crystal, symmetry, case, theory, remark, result, lab value
Sm3Ru2Ge2, Pbcm, -, r2SCAN, -, mean Bader basin volume (Sm) 19.6 Å³; mean Bader basin volume (Ru) 22.6 Å³; mean Bader basin volume (Ge) 23.1 Å³, -
MgCu4Zn2, I4/mmm, -, r2SCAN, -, interband ε2 (3 eV) 8.4; interband ε2 (5 eV) 4.1, -
AgZn2AlTe4, I-4, -, r2SCAN, -, bulk modulus 49 GPa, -
Ba2CaCu2ZnO6, P4/mmm, -, r2SCAN, -, vibrational free energy (50 K) 49 meV/atom; vibrational free energy (100 K) 46 meV/atom; vibrational free energy (200 K) 33 meV/atom; vibrational free energy (298 K) 10 meV/atom; vibrational free energy (600 K) -100 meV/atom; vibrational free energy (1000 K) -302 meV/atom, -
CH7N7O4, Pc, (001)-plane biaxial strain: +0.75%, HSE06+D3, -, "calculated smallest direct gap 3.969 eV; energy relative to the unstrained cell -0.047 meV/atom; mean in-plane stress, positive in tension 0.067 GPa", -
BaBr2F8, I-4, -, r2SCAN, -, elastic constant (C16) -6.5 GPa, -
InTaSe2, P-6m2, -, r²SCAN+rVV10, with most of the surface rearranged, mean surface energy of the equilibrium shape 0.61 J/m²; flatness of the equilibrium shape 1.91; elongation of the equilibrium shape 1; formation energy of a 5 nm particle -0.623 eV per atom, -
amorphous Sn29In28Al25Zn18 oxide, -, -, r²SCAN+rVV10, a learned potential made the glass, mean Born charge (Al) 2.81 e; mean Born charge (In) 3.28 e; mean Born charge (O) -2.04 e; mean Born charge (Sn) 3.99 e; mean Born charge (Zn) 2.14 e, -
LiGdTe2, R-3m, -, r²SCAN+rVV10, -, mean electron effective mass 0.44 electron masses, -
PdRhO4, P2_1/c, -, r2SCAN, -, elastic constant (C44) 126 GPa; elastic constant (C55) 104 GPa; elastic constant (C66) 168 GPa; elastic constant (C15) 31.0 GPa; elastic constant (C25) -29.5 GPa; elastic constant (C35) 23.4 GPa, -
MgF2(110)/W(110) interface, -, -, r²SCAN+rVV10, this method failed a lab check: a work of adhesion's change between two substrates, work of separation 0.73 J/m²; work of adhesion (at most twice the metal's surface energy) 0.73 J/m²; contact angle 145 degrees, -
In4GaN5, C2/m, -, PBEsol, -, calculated smallest direct gap 0.463 eV, "Ga0.2In0.8N (alloy, P63mc): band gap 0.98 eV (film, 10 K, photoluminescence)"